{"compound": "GaAl₃AsSb₃", "space_group": "P3m1, No. 156", "method": "HSE06", "remark": "doubtful: the gap is so narrow that the bands may be inverted", "hole effective mass (harmonic mean over directions) [m0]": 0.168}
{"compound": "Pd host with Ir solute at T = 400 K", "method": "r2SCAN", "grain-boundary segregation free energy ΔG_seg [eV]": -0.136, "most negative segregation energy [eV]": -0.328, "solute-induced volume change ΔV per solute atom [Å³]": -1.219}
{"compound": "CV₂", "space_group": "P3̄m1, No. 164", "method": "HSE06", "volume per atom [Å^3/atom]": 10.5, "experimental value": "CV2 (Pbcn): volume = 10.99 Å³/atom (diffraction)"}
{"compound": "Bi₄In₉Ga₃S₂₄", "space_group": "Pm, No. 6", "method": "r²SCAN+rVV10", "gallium 4s occupation number per atom": 1.0, "Ga 4s-band center vs. VBM (occupied states) [eV]": -7.05, "gallium 4p occupation number per atom": 1.6, "sulfur 3p occupation number per atom": 4.6, "S 3p-band center vs. VBM (occupied states) [eV]": -2.05}
{"compound": "NbBSe", "space_group": "R3̄m, No. 166", "system": "uniaxial strain ε = -0.75% along [11̄00]", "method": "HISS+SOC", "electronic DOS in a window of about ±0.2 eV centered on the Fermi energy [states/eV per atom]": 0.166}
{"compound": "K₂AgNpCl₈", "space_group": "P2/m, No. 10", "method": "HSE06", "calculated Eg [eV]": 1.36}
{"compound": "ErSi on BeTe(110)", "method": "r2SCAN", "interfacial energy γ [J/m²]": -0.446}
{"compound": "Mg₂GaPN₄", "space_group": "Pmn2₁, No. 31", "system": "(001) plane strained biaxially by +0.8%", "method": "r2SCAN", "lattice parameter a [Å]": 6.193, "lattice parameter b [Å]": 5.678, "lattice parameter c [Å]": 5.052, "volumetric mass density [g/cm^3]": 3.839, "mean distance to the closest neighbouring atom [Å]": 1.783, "d_min(N–first shell) [Å]": 1.643}
{"compound": "monoclinic Ba₂TiO₄", "system": "temp. 300 K", "method": "r2SCAN", "cubic anharmonic force as a percentage of the harmonic force at classical thermal displacements": 17, "percent of heat-carrying phonon scattering due to four-phonon processes": 12, "off-diagonal contribution to lattice thermal conductivity in percent": 29}
{"compound": "C₁₃H₁₆O₄", "space_group": "P2₁, No. 4", "method": "r²SCAN+rVV10", "electron band mass [m0]": 10.00}
{"compound": "simple cubic As", "method": "SCAN+rVV10", "remark": "doubtful", "electronic DOS in a window of about ±0.4 eV centered on the Fermi energy [states/eV per atom]": 0.294}
{"compound": "CdSiAs2", "space_group": "P-4m2", "system": "In substituting for Si, 1 in 8", "method": "PBEsol", "substitution energy [eV]": -0.44}
{"compound": "RbTlO", "space_group": "C2/m", "system": "(110) surface, 10.6 Å film", "method": "HSE06", "surface electron affinity (EA) [eV]": 1.10}
{"compound": "Ti3ZnC2", "space_group": "P63/mmc", "method": "r2SCAN", "formation energy [eV per atom]": -0.77}
{"compound": "antiperovskite Ca₃BiN", "method": "r2SCAN", "pressure coefficient of the band gap dE_g/dP [meV/GPa]": -23.9, "calculated ∂Eg/∂(ln V) [eV]": 1.42, "calculated V(∂Eg^dir/∂V) [eV]": 1.42, "modulus of hydrostatic compression [GPa]": 59.4}
{"compound": "CaAu₂O₄", "space_group": "I4₁/a, No. 88", "method": "r2SCAN", "high-frequency relative permittivity": 6.12, "ε0 − ε∞": 4.19, "real part of the refractive index": 2.47, "birefringence δ": 0.321, "reflectance R (hν < Eg)": 0.180, "electronic polarizability αe [Å³ per formula unit]": 13.7}